DFT (PBEsol) gives stannite Cu2ZnSiTe4 [I-42m] a ΔHf of -0.14 eV per atom.
r2SCAN+U predicts that Ni7(TeO3)6Cl2 [R-3] has an average volume per atom of 14.8 Å^3/atom. As measured, it has a volume of 14.63 Å³/atom (293 K, diffraction).
r2SCAN+rVV10 predicts that hexagonal YInO3 (11-20)/cubic BeTe (110) has a work of separation of 1.07 J/m², a minimum atom–atom distance between film and substrate of 1.51 Å and an interface dipole potential of -1.14 eV.
DFT (r2SCAN) predicts that Ag3In2Ga [Cmcm] has a zz component of the In electric-field-gradient tensor in its principal axis system of -8.42 ×10²¹ V/m², an EFG asymmetry parameter η at the In site of 0.25, an In quadrupolar coupling constant CQ (absolute value) of 157 MHz, a highest ν_NQR(In) of 26.1 MHz, a zz component of the Ga electric-field-gradient tensor in its principal axis system of -6.70 ×10²¹ V/m² and an EFG asymmetry parameter η at the Ga site of 0.34.
DFT (LDA) predicts that tetragonal KCd4Sb3 [P4/mmm] has a frequency of the lowest Γ-point optical mode (negative values denote imaginary frequencies) of -26.90 cm-1.
r2SCAN+rVV10 gives rhombohedral In4Bi3 [R-3] an imaginary part of the interband dielectric function at 0.5 eV of 124, an imaginary part of the interband dielectric function at 0.75 eV of 96, an imaginary part of the interband dielectric function at 1 eV of 67, an imaginary part of the interband dielectric function at 1.25 eV of 54, an imaginary part of the interband dielectric function at 1.5 eV of 44 and an imaginary part of the interband dielectric function at 2 eV of 31.
DFT (r2SCAN) gives orthorhombic YRu2AlC [Cmcm] a zz component of the Al electric-field-gradient tensor in its principal axis system of 1.85 ×10²¹ V/m², an EFG asymmetry parameter η at the Al site of 0.32, an Al quadrupolar coupling constant CQ (absolute value) of 6.55 MHz, a highest ν_NQR(Al) of 1.93 MHz, a zz component of the C electric-field-gradient tensor in its principal axis system of -3.14 ×10²¹ V/m² and an EFG asymmetry parameter η at the C site of 0.20.
DFT (r2SCAN) predicts that orthorhombic ZnAlMoS4 [Imm2] has a net magnetization of 0.00 Bohr magnetons per atom.
r2SCAN+rVV10 predicts that the (0001) surface plane of CdI2-type VI2 [P-3m1] has a surface ionization potential (IP) of 5.25 eV.
DFT (PBEsol) predicts that orthorhombic Zr2TiV6Mn3 [Immm] (+0.5% axial strain in the [001] direction) has a D(E) averaged from about 0.4 eV below to about 0.4 eV above EF of 1.065 states/eV per atom, an E_strain of 0.280 meV/atom and a uniaxial tensile stress (negative in compression) of 1.114 GPa.
DFT (r2SCAN) gives Ir2HfSi [Pnma] a shear modulus G of 92 GPa and a tensile modulus of 246 GPa.
DFT (r2SCAN) predicts that the (001) surface plane of orthorhombic YZr3Ir2 [Pmc2_1] (terminated by a half layer of Zr over Y and, on the other side, terminated by a half layer of Zr over Zr and Ir) has a surface energy γ̄ (mean of top and bottom surfaces) of 1.75 J/m² and a tensile surface stress averaged over both faces and all in-plane directions of 2.8 N/m.
PET-OMat-S (machine-learned potential) predicts that rhombohedral ordered Ba3Mo0.5W0.5O6 [R-3] has a B0 of 80 GPa.
MACE-MPA-0 (machine-learned potential) gives DyInCu3Au [R3m] a VRH shear modulus G of 32.02 GPa, a Young's modulus (Voigt–Reuss–Hill average) of 86.77 GPa, an elastic stiffness c11 of 150.9 GPa, an elastic stiffness c12 of 72.48 GPa, an elastic stiffness c13 of 77.65 GPa and an elastic stiffness c33 of 138.7 GPa.
r2SCAN+rVV10 gives hexagonal TaTe2 [P6_3/mmc] a mean Bader atomic volume of tantalum of 15.9 Å3 and a mean Bader atomic volume of tellurium of 32.9 Å3.
r2SCAN+rVV10 predicts that triclinic RaGa2GeSe6 [P1] has an energy above hull (E_hull) of 0.0 meV/atom, a cohesive energy of the solid of 3.79 eV per atom, a D_calc of 5.61 g/cm3 and a SOC-corrected formation energy of -0.987 eV per atom.
r2SCAN+rVV10 predicts that triclinic C8H20N6O4S2 [P-1] has a dE_g/dP of -40.9 meV/GPa, a calculated volume deformation potential of the band gap aV of 0.68 eV, a calculated slope of the minimum direct gap vs. ln(V/V0) of 0.93 eV and a bulk modulus under hydrostatic loading of 16.7 GPa.
r2SCAN with spin–orbit coupling gives valence-band holes in hexagonal TiS [P-6m2] (remark: The undoped crystal's own electrons and holes change the coefficient by 10 μV/K or more up to 10²⁰ per cm³ at 300 K, up to 10²¹ at 600 K and up to 10²¹ at 900 K, and the second set's often at heavier doping and lower temperature too. Those values hang on the overlap, and on giving electrons and holes the same relaxation time. r2SCAN can close a real gap. HSE06 gives these bands no gap) a Seebeck coefficient at 600 K and a carrier concentration of 1e+18 cm⁻³ of 28 μV/K, a Seebeck coefficient at 600 K and a carrier concentration of 1e+19 cm⁻³ of 28 μV/K, a Seebeck coefficient at 600 K and a carrier concentration of 1e+20 cm⁻³ of 32 μV/K and a Seebeck coefficient at 600 K and a carrier concentration of 1e+21 cm⁻³ of 54 μV/K.
r2SCAN+U predicts that orthorhombic CeAm2O4 [Pbam] has a g(EF) of 1.13 per eV per atom.
DFT (r2SCAN) gives tetragonal KBa4O4 [I4/m] (non-spin-polarized) a ΔHf of -2.33 eV per atom.
r2SCAN+rVV10 gives monoclinic Al2SnO5 [P2/m] a net magnetization of 0.00 Bohr magnetons per atom.
DFT (r2SCAN) predicts that cubic Y4MgNi [F-43m] has a Ni quadrupolar coupling constant CQ (absolute value) of 29.3 MHz and a highest ν_NQR(Ni) of 14.7 MHz.
r2SCAN+rVV10 with HSE06 band edges predicts that a Fe atom occupying a Sn lattice site in monoclinic SrSn3S4 [Pm] (1a site, fractional coordinates 0.21, 0, 0.51, growth limit where the defect forms most readily) has a defect formation energy E^f for a mid-gap Fermi level of 0.98 eV.
r2SCAN+rVV10 gives monoclinic Ca6Ge2NS [P2_1/c] a Ge magnetic moment of 0.18 μ_B.